Calculated properties

Formula; Symmetry; System; Method; Remark; Result; measured
LaYAsTe; R3m; -; r2SCAN+rVV10; -; "absorption cross section per particle volume (C_abs/V) for a small sphere immersed in water, 400 to 700 nm 8.4 μm²/μm³; absorption cross section per particle volume (C_abs/V) for a small sphere immersed in water, 700 to 1350 nm 17 μm²/μm³"; -
BaLaIr; R-3m; -; r2SCAN+rVV10; -; "reflectance at 450 nm 38 %; reflectance at 550 nm 35 %; reflectance at 633 nm 34 %; reflectance at 650 nm 35 %"; -
Sr2Ga2O5; Ima2; -; r2SCAN; -; "crystallographic density D_x 5.49 g cm⁻³; decomposition energy ΔE_d (compound minus competing phases) 25 meV per atom; cohesive energy 5.18 eV atom⁻¹"; -
film of Sb2Te2Se (0001) on PbSe (111); -; -; r2SCAN+rVV10; -; "interface separation energy 0.351 J/m²; shortest nearest-neighbor distance across the interface 3.47 angstrom; potential step due to the interface dipole 0.435 eV"; -
CsAlSe3; Cc; -; B3LYP; -; lowest optical-branch frequency at the BZ center (negative for an imaginary mode) 19.21 cm-1; -
Sr2NiAg; Amm2; -; r2SCAN; -; "main component V_zz of the EFG tensor at Ni 1.64 ×10²¹ V/m²; Ni quadrupolar asymmetry parameter η_Q 0.35; abs(C_Q) for Ni 6.42 MHz; frequency of the uppermost Ni NQR line 3.27 MHz; main component V_zz of the EFG tensor at Ag 6.80 ×10²¹ V/m²; Ag quadrupolar asymmetry parameter η_Q 0.92"; -
alpha-tin(II) selenide; -; -; r2SCAN+rVV10; -; B_0 30 GPa; bulk modulus 31 GPa (isothermal)
NiAs-type chromium monoselenide; -; -; r2SCAN; -; "crystallographic density D_x 5.64 g cm⁻³; decomposition energy ΔE_d (compound minus competing phases) 37 meV per atom; cohesive energy 3.69 eV atom⁻¹; DOS(E_F) 0.31 per eV per atom"; density 6.1 g/cm³ (hexagonal, 298 K)
Mn3I7Br; P3m1; -; HSE06; -; "maximum absolute site-projected moment within Mn spheres 4.43 Bohr magnetons; maximum absolute site-projected moment within I spheres 0.14 Bohr magnetons"; -
MnCo3Ge2; P-3m1; -; r2SCAN; -; "largest site-resolved magnetic moment 3.33 Bohr magnetons; magnetisation μ_0M 1.024 T; unsigned degree of spin polarisation at E_F 58 %; min(E_non-FM) − E_FM 17 meV per magnetic atom"; -
Ba2ScZrS6; P21/c; -; r2SCAN+rVV10; -; heat of formation -2.07 eV atom⁻¹; -
La3CuGeSe7; P63; selenium-site vacancy, 6c position, (x, y, z) = (0.1, 0.58, 0.26), growth chemical potentials minimizing the defect's E_form; r2SCAN+rVV10 with HSE06 band edges; further charges may be stable; formation energy for E_F in the middle of the band gap 1.06 eV; -
CrFe14Al; P4/mmm; -; r2SCAN; -; heat of formation -0.03 eV atom⁻¹; -
TiPd4Cu; C2/m; -; r2SCAN; -; heat of formation -0.44 eV atom⁻¹; -
Sc2BC2; I4/mmm; -; r2SCAN; -; "electrical resistivity of a square nanowire 8 nm wide at room temperature (r2SCAN, with any SOC correction) 19.0 μΩ·cm; Drude relaxation time at room temperature (r2SCAN, with any spin-orbit correction) 16.2 fs; phonon-limited resistivity at 77 K from the Ziman formula (r2SCAN, including any spin-orbit correction) 0.92 μΩ·cm; ω_p (r2SCAN + SOC correction, if any) 3.86 eV; phonon-limited TCR at room temperature (r2SCAN, including any SOC correction) 0.493 % per K; resistivity anisotropy ρ_max/ρ_min 2.49"; -
BaMg5As4; P-3m1; Al on Mg's site, site 2d at 1/3 2/3 0.21, in the growth that favours it most; r2SCAN with HSE06 band edges; -; formation energy for E_F in the middle of the band gap -0.10 eV; -
Li6AgPdGa4Al6; P-62m; -; r2SCAN; -; average volume per atom 15.7 Å^3/atom; -
Ce5CmN6; C2/m; -; r2SCAN; -; "formation enthalpy with spin-orbit coupling -1.678 eV atom⁻¹; DOS at the Fermi level (SOC included) 0.89 per eV per atom"; -
Li3Fe(BO3)2; P-1; -; r2SCAN+U; -; "Néel temperature T_N 7.0 K; mean-field critical temperature 16 K; Curie-Weiss temperature θ_CW -19 K; bandwidth of spin-wave excitations 1.8 meV; spin-wave velocity along the fastest direction 0.97 km/s; minimum spin-wave velocity 0.26 km/s"; -
V2GaSi; P63/mmc; -; HSE06; -; "electronic density of states near the Fermi level (within about 0.2 eV) 0.562 states/eV per atom; Hill shear modulus 62.45 GPa; isotropic Young's modulus in the Voigt–Reuss–Hill (VRH) scheme 163.2 GPa; C11 182.7 GPa; C12 112.5 GPa; C13 114.5 GPa"; -
Hf4RuRh3; I4/mmm; -; r2SCAN; -; "CIELAB lightness 70; CIELAB a* 7; CIELAB yellow-blue coordinate b* 3; metric chroma C*_ab 8"; -
Ba3Ni2Sb4; C2/m; -; r2SCAN+rVV10; -; calculated E_g 0.00 eV; -
c-elemental silicon; -; substitutional bismuth next to nitrogen at an interstitial site; HSE06; -; "pair binding energy ((Bi_Si–N_i)^•• formed from Bi_Si^• + N_i^•, energy released on pairing) 0.16 eV; pair binding energy ((Bi_Si–N_i)^• formed from Bi_Si^• + N_i^×, energy released on pairing) 0.50 eV; pair binding energy ((Bi_Si–N_i)^× formed from Bi_Si^• + N_i′, energy released on pairing) 1.01 eV"; -
HfNi4Ag; F-43m; -; r2SCAN; -; calculated E_gap with SO coupling 0.00 eV; -
HfRh2Si2; I4/mmm; -; r2SCAN; -; "reflectance at 450 nm 44 %; reflectance at 550 nm 53 %; reflectance at 633 nm 59 %; reflectance at 650 nm 60 %"; -
BiSbTe3; P2/m; hole-type charge carriers; r2SCAN with spin–orbit coupling; The undoped crystal's own electrons and holes change the coefficient by 10 μV/K or more up to 10¹⁹ per cm³ at 300 K, up to 10²⁰ at 600 K and up to 10²⁰ at 900 K, and the second set's often at heavier doping and lower temperature too. Those values hang on the gap, and on giving electrons and holes the same relaxation time. r2SCAN usually makes a gap too narrow. HSE06 gives these bands a gap of 0.12 eV; "absolute Seebeck coefficient S(T = 600 K) at doping level N = 1e+18 cm⁻³ 53 μV/K; absolute Seebeck coefficient S(T = 600 K) at doping level N = 1e+19 cm⁻³ 114 μV/K; absolute Seebeck coefficient S(T = 600 K) at doping level N = 1e+20 cm⁻³ 178 μV/K"; -
thortveitite (scandium pyrosilicate); C2/m; fluorine substitutional on oxygen, 8j site at (0.24, 0.16, 0.21); r2SCAN with HSE06 band edges; -; "zero-phonon line (ZPL) for hole capture at q = 0 5.15 eV; relaxation energy E_rel (hole capture, initial charge 0) 1.08 eV; average phonon energy ⟨ħω⟩ for hole trapping at a defect of charge 0 81 meV; lower bound on the electron–phonon coupling strength (Huang–Rhys S) for hole capture at defect charge 0 13.2; classical hole capture barrier (q = 0) 3.87 eV; vertical emission energy for radiative hole capture by the 0 state 4.08 eV"; -
Fr2NbCl6; Fm-3m; -; r2SCAN+rVV10; -; "energy above the hull (EAH) 0.0 meV per atom; crystallographic density D_x 4.47 g cm⁻³; formation enthalpy with spin-orbit coupling -2.025 eV atom⁻¹"; -
Y2CrN; R-3m; +3% (0001) biaxial strain, out-of-plane dimension fixed; HSE06; -; lowest optical-branch frequency at the BZ center (negative for an imaginary mode) 68.54 cm-1; -
YCrO4F; C2/m; -; r2SCAN; -; "minimum chromium–oxygen bond distance d_min 1.61 angstrom; minimum yttrium–fluorine bond distance d_min 2.18 angstrom"; -
TiTa5C3; R3; -; r2SCAN+SOC; -; calculated E_g 0.00 eV; -
Au3In; I4/mmm; -; r2SCAN; -; B_0 128 GPa; -